DFT results

RbHg2 in Imma | PBEsol with the coupling to phonons | electronic specific heat coefficient γ: 6.56 mJ/(mol K²)
LaSiI in P-3m1 | r²SCAN+rVV10 | magnetic moment: 0.0 μ_B/atom
Bi2 K2 Pd1 in Cmcm | PBE | volumetric mass density: 5.86 g cm⁻³ | E<sub>compound</sub> − E<sub>competing</sub> phases: 83 meV per atom | cohesive energy: 2.41 eV/atom | N(E<sub>F</sub>): 0.61 per eV per atom
Cu1 Ge2 Mn1 Th1 in P4<sub>2</sub>/mmc | r²SCAN | energy by which FM order is favored over the best competing order: 101 meV per magnetic atom
F6 Li2 Sn1 in P-31m | PBE | formation energy per atom: -2.7 eV/atom
Ba2 F6 Mg1 in P-3m1 | r²SCAN | volumetric mass density: 5.34 g cm⁻³ | E<sub>compound</sub> − E<sub>competing</sub> phases: 7 meV per atom | cohesive energy: 5.30 eV/atom
Mo2 Nb1 W1 in Cmmm | PBEsol (remark: without LO-TO splitting) | highest Γ-point phonon frequency: 253 1/cm
tetragonal PbTiO<sub>3</sub> in P4mm, (001) plane strained biaxially by +1.6%, remaining dimensions unchanged | PET-MAD-S 1.6 (machine-learned potential) (remark: without LO-TO splitting) | highest Γ-point phonon frequency: 715 1/cm [expt.: unstrained PbTiO3 (tetragonal perovskite, P4mm): highest zone-centre phonon 626.8 cm⁻¹ (ceramic, 300 K, unpolarised Raman)]
Fe2NiIrPt in Imm2 | r²SCAN | volumetric mass density: 14.13 g cm⁻³ | cohesive energy: 5.53 eV/atom | N(E<sub>F</sub>): 0.425 per eV per atom
CaSnSiS4 in P21 | HSE06 | computed VBM–CBM gap: 2.5 eV
Al1 Fe1 Mn6 Si2 in I4/m, transition: Curie | r²SCAN disordered spins | mean-field T<sub>C</sub> from the disordered local moment (DLM) state: 1203 K
Au1 Cu1 Pd2 in P3m1 | r²SCAN | computed VBM–CBM gap: 0.0 eV
Si3 Ti4 W1 in P-31m | r²SCAN | B<sub>0</sub>: 172 GPa
Co1 N2 W1 in P6<sub>3</sub>/mmc | r²SCAN | highest magnetic moment on any atom: 2.43 μB | energy by which FM order is favored over the best competing order: -11.1 meV per magnetic atom
Au1 Si1 Tm1 in P-6m2 | r²SCAN | volumetric mass density: 11.31 g cm⁻³ | E<sub>compound</sub> − E<sub>competing</sub> phases: -14 meV per atom | N(E<sub>F</sub>): 0.17 per eV per atom
RbMgSb in P4/nmm | r²SCAN+rVV10 | volumetric mass density: 3.83 g cm⁻³ | E<sub>compound</sub> − E<sub>competing</sub> phases: -116 meV per atom | cohesive energy: 2.55 eV/atom
carbon in a 1000 nm film of Ga<sub>21</sub>In<sub>15</sub>N<sub>36</sub> with a doping density of 3×10^16 cm^-3 | VASP (PBE+U) | transition level referenced to the VBM: 0.6839 eV | open-circuit voltage (V<sub>OC</sub>): 1.46 V | PCE: 21.2 %
KLuO2 in R-3m | PBE | volume: 16 A^3/atom
alpha-Co in P6<sub>3</sub>/mmc | r²SCAN | highest magnetic moment on any atom: 1.89 μB | saturation magnetic polarisation J<sub>s</sub>: 1.92 T | magnitude of the spin polarization at the Fermi level: 68 % | energy by which FM order is favored over the best competing order: 140.8 meV per magnetic atom [expt.: ordered moment 1.71 μB (powder, for Co), saturation magnetisation 1.81 T (bulk)]
Cd1 Na1 Si1 in P4/nmm | PET-MAD-S 1.6 (machine-learned potential) | Voigt–Reuss–Hill shear modulus: 14.24 GPa | Young's modulus E in the Hill approximation: 35.83 GPa | single-crystal elastic constant C11: 39.79 GPa | single-crystal elastic constant C12: 22.07 GPa | single-crystal elastic constant C13: 15.94 GPa | single-crystal elastic constant C33: 35.99 GPa
F3 Pd1 in R-3c | r²SCAN | maximum spin polarization of the current over all directions: 0.0 % | largest altermagnetic splitting between spin-up and spin-down bands: 0.00 eV | average AM spin splitting: 0.000 eV | energy of the lowest non-altermagnetic order relative to the lowest altermagnetic order: -104.3 meV per magnetic atom
In2 Mg1 Na2 S5 in R3m | r²SCAN+rVV10 | magnetic moment: 0.0 μ_B/atom
Mg1 O2 Sn1 in P4mm | LDA | hole eff. mass (directional harmonic avg.): 1.608 m_e
Ag3 Nb1 S4 in P-43m | derived from the RPA on formation and cohesion (on PBEsol's orbitals) | ΔE<sub>f</sub> per S atom (RPA): -0.92 eV